Simulation summary

| Formula | Symmetry | Case | Functional | Remark | Result | experiment |
|---|---|---|---|---|---|---|
| Pb$_3$Ga$_3$Ge$_2$SbO$_{14}$ | P321 | $\mathrm{Pb_{i}}$ diffusion, ion charge: 2, path: the easiest that leads in all three directions | r²SCAN on a learned potential's paths | - | energy barrier for 3D migration 1.03 eV | - |
| KMgVF6 | Imma | - | HSE06 | - | calculated E$_g$^dir 3.75 eV | - |
| chalcopyrite CuInS2 | I-42d | at 4.5 GPa | PBEsol | - | volume 19.7 A^3/atom | CuInS2 (I-42d) at ambient pressure: volume = 21.20 Å³/atom (diffraction) |
| KNaGdTaO$_5$ | P4/nmm | - | r2SCAN | - | calculated band gap 3.72 eV | - |
| Sc$_4$Ni$_2$PdIn | R-3m | - | r2SCAN | - | minimum Sc–Pd interatomic distance 2.71 Å; minimum Sc–Ni interatomic distance 2.77 Å; minimum Sc–In interatomic distance 2.91 Å | - |
| double perovskite Sr$_2$YbNbO$_6$ | - | at T = 300 K | r2SCAN | - | upper cut-off frequency enclosing 50% of the integrated spectral thermal conductivity κ(ω) 59 cm-1; upper cut-off frequency enclosing 90% of the integrated spectral thermal conductivity κ(ω) 157 cm-1 | - |
| ZrNbAl2 | P4/mmm | - | r2SCAN | - | Zr 4d PDOS at E$_F$ (states/eV/Zr atom) 0.63; Nb 4d PDOS at E$_F$ (states/eV/Nb atom) 0.86; Al 3p PDOS at E$_F$ (states/eV/Al atom) 0.17 | - |
| AsTeBr | P6$_3$mc | same cell size and shape as AsSeBr | PBEsol+D3(BJ) | doubtful: the gap is so narrow that the bands may be crossed or inverted | calculated E$_g$ (direct) 0.725 eV | - |